| formula | symmetry | case | functional | remark | result | observed |
|---|---|---|---|---|---|---|
| YZr2In | P4/mmm, tetragonal | - | r2SCAN | - | states at the Fermi level 0.88 per eV per atom | - |
| cubic Na3Sb | - | - | r2SCAN and r2SCAN+rVV10 | - | electronic permittivity 7.95; ionic permittivity 12.2; refractive index 2.82; birefringence 0.000; reflectance below the gap 0.227; electronic polarisability 17.1 Å³ per formula unit | - |
| WO(P2O7) | Pnma, orthorhombic | - | r2SCAN+rVV10 | - | cohesive energy with spin-orbit coupling 5.72 eV/atom | - |
| AgSc5S8 | F-43m, cubic | - | r2SCAN | - | shear modulus 23.3 GPa; Young's modulus 63.5 GPa; Poisson ratio 0.36; density 3.17 g/cm³; hydrostatic bulk modulus 76.0 GPa; universal anisotropy index 0.48 | - |
| Bi2CoIrSe2 | P21 | - | r2SCAN+rVV10 | - | volume 20.0 Å³ per atom | - |
| LiAgAl | P3m1, trigonal | - | r2SCAN | - | volume 15.4 Å³ per atom | - |
| BaTa2O6 | P4/mmm, tetragonal | fixed SrTa2O6 cell | MACE-MPA-0 (machine-learned potential) | without LO-TO splitting | highest zone-center phonon 942 cm⁻¹ | - |
| MoIr | Amm2, orthorhombic | - | PBEsol | - | volume 14.6 Å³ per atom | MoIr (Pmma): volume = 14.64 Å³/atom (diffraction) |